DFT results

Crystal  Symmetry  System  Functional  Remark  Result  experimental value
intermetallic PtAuAl2  P4mm  -  DFT (r2SCAN)  -  imaginary dielectric function ε2 (interband only) at 3 eV 22; imaginary dielectric function ε2 (interband only) at 5 eV 8.6  -
C10H8Dy2N4O14S  C2/c  V_{C} center, Wyckoff site 8f, x = 0.08, y = 0.48, z = 0.09, chemical potentials fixed by the decomposition phases  r2SCAN+rVV10 with HSE06 band edges  -  formation energy with the Fermi level at midgap 1.66 eV  -
zinc-blende BN(110) on top of Rh(110)  -  -  r2SCAN+rVV10  an idealized interface; this method failed its lab check  inverse interface capacitance (electronic and ionic response) -2.0 m²/F; extra SiO₂-equivalent thickness with electronic and lattice screening -0.7 Å  -
Zr4Sb2AsP  P-3m1  -  PBEsol + SOC  -  plasma frequency ωp 2.2 eV; Fermi velocity vF (rms) 0.37 ×10⁶ m/s; logarithmic average phonon frequency ω_log 17 meV; λ-weighted rms phonon frequency √⟨ω²⟩ 22 meV; λ⟨(ħω)²⟩ 72 meV²; phonon energy at 50% of the integrated e-ph coupling strength λ 20 meV  -
Sc2PtSb (scandium platinum antimonide)  Amm2  -  DFT (r2SCAN)  -  incompressibility 102 GPa  -
Nb4AlC3(0001) on top of WS2(0001)  -  -  r2SCAN+rVV10  this method failed a lab check: work of separation  work of separation 2.08 J/m2  -
ScWN3 (scandium tungsten nitride)  P21/m  absolute temperature 600 K  DFT (r2SCAN)  -  lattice thermal conductivity along the a axis within a single 100 nm grain 4.2 W/mK; single-grain lattice thermal conductivity κl (b axis, 100 nm grain) 7.2 W/mK; grain-interior phonon thermal conductivity parallel to c at 100 nm grain size 3.4 W/mK  -
4H-tin(IV) sulfide  -  Cl_{S} center, Wyckoff 2a (0, 0, 0.12), at the chemical potential limit that most favors the defect  r2SCAN+rVV10 with HSE06 band edges  further charges may be stable  ΔEf(q = +1) with the Fermi energy at the VBM -1.15 eV  -
Gd1 H2 I4 U1  P-6m2  absolute temperature 300 K  r2SCAN+rVV10  -  phonon frequency below which 50% of the heat is carried for a grain size of 100 nm 52 cm⁻¹; phonon frequency below which 90% of the heat is carried for a grain size of 100 nm 92 cm⁻¹  -
Cs3TlF4 (cesium thallium fluoride)  R3m  biaxial ε∥ = -2%, (0001) plane  PET-MAD-S 1.6 (machine-learned potential)  -  lowest zone-center optical phonon frequency (negative if imaginary) 30.58 cm⁻¹  -
intermetallic Ba8RhPdPt2  Cmmm  -  DFT (r2SCAN)  -  Ba 5d PDOS at EF (states/eV/Ba atom) 0.40; Rh 4d PDOS at EF (states/eV/Rh atom) 0.083; Pd 4d PDOS at EF (states/eV/Pd atom) 0.023; Pt 5d PDOS at EF (states/eV/Pt atom) 0.036  -
Ca(100) on top of Yb(100)  -  -  r2SCAN+rVV10  -  work of separation 1.28 J/m2; minimum interfacial distance 3.82 Å  -
Ba2MgPt3Sb4 (barium magnesium platinum antimonide)  P-4m2  -  r2SCAN+rVV10  -  volume 25 Å^3/atom  -
Ta3Zn on amorphous HfO2  -  -  DFT (r2SCAN)  a learned potential made the glass  workfunction of the detached gate metal 4.051 eV; unrelaxed W_sep 2.346 J/m2  -
YGaNpO6 (yttrium gallium neptunium oxide)  P-31c  -  DFT (r2SCAN)  -  energy above the hull (EAH) 53 meV per atom; atomization energy per atom 6.12 eV per atom; theoretical density 6.93 g/cm^3; formation energy per atom including spin-orbit coupling -3.002 eV per atom  -
CaYNi2As2  P-3m1  -  DFT (r2SCAN)  -  average atomic basin volume of calcium from Bader analysis 13.6 Å³; average atomic basin volume of yttrium from Bader analysis 14.9 Å³; average atomic basin volume of nickel from Bader analysis 16.8 Å³; average atomic basin volume of arsenic from Bader analysis 25.0 Å³  -
K3La3SnS8 (potassium lanthanum tin sulfide)  R-3m  -  r2SCAN+rVV10  -  hole effective mass in the ab plane 1.5 m0; c-axis hole effective mass 7.3 m0  -
Sb2Se3  P21/m  -  r2SCAN + SOC  The undoped crystal's own electrons and holes change the coefficient by 10 μV/K or more up to 10¹⁸ per cm³ at 600 K and up to 10¹⁹ at 900 K, and the second set's often at heavier doping and lower temperature too. Those values hang on the gap, and on giving electrons and holes the same relaxation time. r2SCAN usually makes a gap too narrow. HSE06 gives these bands a gap of 0.42 eV  Seebeck coefficient S of the undoped material in its most conductive direction at 600 K 44 μV K⁻¹; undoped Seebeck coefficient along the second-best conducting direction at 300 K 233 μV K⁻¹; undoped Seebeck coefficient along the second-best conducting direction at 600 K 165 μV K⁻¹  -
half-Heusler TiFeSb  -  -  DFT (r2SCAN)  -  pressure coefficient of the highest-frequency mode 4.2 cm-1/GPa; mode Grüneisen parameter γ(ω_max) 1.61; minimum of −∂ln ωi/∂ln V over modes with ωi ≥ 50 cm-1 1.61; bulk modulus of elasticity 101 GPa  -
SrSc2S4 (strontium scandium sulfide)  Pnma  N_{S} center, on the 4c site with fractional coordinates (0.09, 0.25, 0.57)  r2SCAN with HSE06 band edges  further charges may be stable  unpaired-electron count n_unp at a net charge of +2 1; unpaired-electron count n_unp at a net charge of -1 0.00  -
HgZn3O4  Pmn21  -  r2SCAN + SOC  The undoped crystal's own electrons and holes change the coefficient by 10 μV/K or more up to 10¹⁹ per cm³ at 300 K, up to 10²⁰ at 600 K and up to 10²⁰ at 900 K, and the second set's often at heavier doping and lower temperature too. Those values, of which some even have their sign reversed, hang on the gap, and on giving electrons and holes the same relaxation time. r2SCAN usually makes a gap too narrow. HSE06 gives these bands a gap of 1.22 eV  thermoelectric power of the undoped crystal parallel to the a axis at 300 K -135 μV K⁻¹; thermoelectric power of the undoped crystal parallel to the a axis at 600 K -102 μV K⁻¹; thermoelectric power of the undoped crystal parallel to the a axis at 900 K -92 μV K⁻¹; intrinsic Seebeck coefficient along the b axis at 300 K -150 μV K⁻¹; intrinsic Seebeck coefficient along the b axis at 600 K -106 μV K⁻¹; intrinsic Seebeck coefficient along the b axis at 900 K -92 μV K⁻¹  -
TiBr2  P-3m1  -  r2SCAN+U+rVV10  -  mean on-site force constant Φii of Ti 110 N/m; mean on-site force constant Φii of Br 75 N/m  -
silver(I) nitrate phase II  -  n-type carriers  HSE06 + SOC  -  thermoelectric power (TEP) at 600 K with doping of 1e+18 per cubic centimetre -640 μV K⁻¹; thermoelectric power (TEP) at 600 K with doping of 1e+19 per cubic centimetre -442 μV K⁻¹; thermoelectric power (TEP) at 600 K with doping of 1e+20 per cubic centimetre -251 μV K⁻¹; thermoelectric power (TEP) at 600 K with doping of 1e+21 per cubic centimetre -100 μV K⁻¹  -
C2 Ce1 O6  I-42d  -  DFT (r2SCAN)  -  number of electrons in occupied 5d states per Ce atom 1.4; normalized first moment of the occupied Ce 5d projected density of states about the VBM -4.57 eV; number of electrons in occupied 4f states per Ce atom 0.9; normalized first moment of the occupied Ce 4f projected density of states about the VBM -1.41 eV; number of electrons in occupied 2p states per C atom 1.3; normalized first moment of the occupied C 2p projected density of states about the VBM -5.71 eV  -
Ba2SrUO6 (barium strontium uranium oxide)  P21/c  holes  r2SCAN + SOC  -  thermoelectric power (TEP) at 600 K with doping of 1e+18 per cubic centimetre 807 μV K⁻¹; thermoelectric power (TEP) at 600 K with doping of 1e+19 per cubic centimetre 608 μV K⁻¹; thermoelectric power (TEP) at 600 K with doping of 1e+20 per cubic centimetre 410 μV K⁻¹; thermoelectric power (TEP) at 600 K with doping of 1e+21 per cubic centimetre 215 μV K⁻¹  -
Zr2NiSi  P21/m  -  DFT (r2SCAN)  -  λe-ph 0.53; Σλ_ν/λ for the three lowest phonon branches (ν = 1–3) 24 %; critical temperature for superconductivity 1.9 K; Tc^aniso 1.8 K; critical temperature Tc estimated with McMillan's equation 2.1 K; critical temperature Tc estimated with the Allen–Dynes equation 2.1 K  -
MoS1.778Se0.222  P63/mmc  random solid solution  hybrid DFT (HSE06)  -  calculated bandgap 1.5 eV  -
CsYbSe2 (cesium ytterbium selenide)  P63/mmc  -  r2SCAN+rVV10  -  shear modulus 19.8 GPa; elastic modulus 50.6 GPa; Poisson's ratio σ 0.28; theoretical density 6.13 g/cm^3; bulk modulus B 37.4 GPa; universal anisotropy factor AU 0.10  bulk modulus 45.8 GPa (powder, 295 K, synchrotron XRD in a diamond anvil cell)
ScAlO3 perovskite  Pnma  -  DFT (r2SCAN)  -  incompressibility 228 GPa  bulk modulus 218 GPa (orthorhombic perovskite, 298 K)
MgHgF4  P21/c  -  DFT (r2SCAN)  -  net magnetization 0.0 μB per atom  -
Rb2KUBr8 (rubidium potassium uranium bromide)  P2/m  -  r2SCAN+U  -  calculated bandgap 0.3 eV  -
Th2Zn17-type Gd2Co17  -  -  DFT (r2SCAN)  -  ρλ product along the least favorable axis 17.0 ×10⁻¹⁶ Ω m²; transport spin polarization Pt 78 %  -